According to r²SCAN, CaFe2O4-type BaLa$_{2}$O$_{4}$ (remark: without LO-TO splitting) has a top zone-centre optical mode of 538 cm-1. At the GGA-PBEsol level, hcp Sc in P63/mmc (at 4 GPa) (remark: without LO-TO splitting) shows a top zone-centre optical mode of 259 cm-1. Experimentally, Sc (P63/mmc) at ambient pressure has a highest zone-centre phonon of 230.5 cm⁻¹ (inelastic neutron scattering).